Formula, Space group, System, Functional, Volume [Å³ per atom], expt.
trigonal Sn2GeS5Se, No. 156, -, r2SCAN+rVV10, 22.5, -
K2LaBiS4, P2/m, -, r2SCAN+rVV10, 27.7, -
tetragonal La2Pt3AuGe4, No. 115, -, r2SCAN, 19.8, -
trigonal ZrMo2O8, No. 164, -, r2SCAN, 16.7, ZrMo2O8 (C2/c): volume 13.00 Å³/atom (diffraction)
trigonal AgScTe2, No. 164, -, r2SCAN+rVV10, 26.0, -
trigonal AgTe, No. 164, -, r2SCAN+D4, 27.6, AgTe (Pnma): volume 25.74 Å³/atom (diffraction)
cubic CH4, No. 217, at 1 GPa, vdW-DF-C09, 7.4, -
orthorhombic SrAuGa, No. 44, -, r2SCAN+rVV10, 23.4, -
NiAs-type MgSe, -, -, vdW-DF-C09, 20.7, -
NaS2, I-42d, -, r2SCAN, 22.6, volume 22.62 Å³/atom (diffraction)
trigonal Ni2Cu, No. 164, +1.5% (0001) biaxial strain, PET-OMat-S (machine-learned potential), 11.3, -
tetragonal LaOF, -, -, r2SCAN, 16.1, volume 16.32 Å³/atom (diffraction)